First-principles data

Calculations on La3CTe2 (space group #15) with r2SCAN+rVV10 yield a states at the Fermi level per eV per atom of its element (La 5d) of 0.64, a states at the Fermi level per eV per atom of its element (La 4f) of 0.085, a states at the Fermi level per eV per atom of its element (C 2p) of 0.14, a states at the Fermi level per eV per atom of its element (Te 5s) of 0.006 and a states at the Fermi level per eV per atom of its element (Te 5p) of 0.068.

With r²SCAN, we obtain for Ga4NiSm (space group #63) a volume of 17 Å³/atom.

With r2SCAN+U, we obtain for CuZn2MnInO5 (space group R3m) a formation energy of -1.6 eV/atom.

With PET-OMat-S (machine-learned potential), we obtain for Mg2CdZn2S5 (space group R3m) a lowest optical phonon at the zone centre (negative if imaginary) of 33.16 cm⁻¹, a mean lattice thermal conductivity at 300 K of 7.670 W/(m K), a lattice thermal conductivity across the c axis at 300 K of 9.130 W/(m K) and a mean lattice thermal conductivity at 300 K with a single isotope of each element of 7.926 W/(m K).

With r2SCAN+rVV10, we obtain for ScAgTeSe (space group #156) a bulk modulus of 65 GPa.

Calculations on the Zn3NiY (010) surface (space group #11) (6.0 Å slab) with LDA yield a density of states within about 0.2 eV of the Fermi level of 0.565 states/eV per atom.

With GGA-PBEsol, we obtain for the SnHgS (11-20) surface (space group #156) (5.9 Å slab) (remark: doubtful: the reference from which the result counts may be unsound) a surface energy of 0.2 J/m2.

With r2SCAN+rVV10 with HSE06 band edges, we obtain for Mg(Ga) in AlGaAg2Se4 (space group #82) (at the chemical potential limit most favorable to the defect) a formation energy with Fermi level at valence band top (charge +1) of 1.69 eV, a formation energy with Fermi level at valence band top (charge 0) of 1.14 eV and a formation energy with Fermi level at valence band top (charge -1) of 1.19 eV.

Calculations on Pt2Fe (space group #139) with r2SCAN with spin-orbit coupling, self-consistent yield a self-consistent anisotropy constant K in r2SCAN of 2.65 MJ/m³ and a self-consistent anisotropy energy per magnetic atom in r2SCAN of 0.713 meV.

Experiment gives In5P3As2 (alloy, F-43m) a band gap of 0.93 eV (film, 4 K, photoluminescence). Calculations on the In5P3As2 (100) surface (space group #5) (18.8 Å slab) with HSE yield a theoretical smallest direct gap of 1.342 eV.

Calculations on Ge2TeSe6 (space group C2/m) with rVV10 yield a lowest optical phonon at the zone centre (negative if imaginary) of 42.75 cm⁻¹.

With HSEsol, we obtain for Fr2LiInCl6 (space group Fm-3m) a formation energy of -1.8 eV/atom.

With r2SCAN+DMFT at 600 K with a fixed double counting, we obtain for CoFe6Si (space group #160) (double counting: fixed, bands: r2scan, kelvin: 600) a magnetic ions' share of the states at the poorer edge of the gap by DMFT, taken as 0 if there is no gap or a wide band sets it of 0.00 % and a mean lasting moment of the Fe atoms by DMFT of 1.64 μB.

Calculations on RuNiBaGe2 (space group #22) with GGA-PBEsol yield a volume of 20 Å³/atom.

Calculations on Hg4Te2SeS (space group #121) with r2SCAN + SOC (remark: The undoped crystal's own electrons and holes change the coefficient by 10 μV/K or more up to 10¹⁹ per cm³ at 300 K, up to 10²⁰ at 600 K and up to 10²⁰ at 900 K, and the second set's often at heavier doping and lower temperature too. Those values, of which some even have their sign reversed, hang on the gap, and on giving electrons and holes the same relaxation time. r2SCAN usually makes a gap too narrow. HSE06 gives these bands no gap) yield a undoped conductivity over relaxation time (a, 300 K) of 0.66 ×10¹⁸ per Ω m s, a undoped conductivity over relaxation time (a, 600 K) of 2.1 ×10¹⁸ per Ω m s, a undoped conductivity over relaxation time (a, 900 K) of 3.8 ×10¹⁸ per Ω m s, a undoped conductivity over relaxation time (c, 300 K) of 0.66 ×10¹⁸ per Ω m s, a undoped conductivity over relaxation time (c, 600 K) of 1.9 ×10¹⁸ per Ω m s and a undoped conductivity over relaxation time (c, 900 K) of 3.6 ×10¹⁸ per Ω m s.

With r²SCAN, we obtain for D022 InPd3 a states at the Fermi level of 0.34 per eV per atom.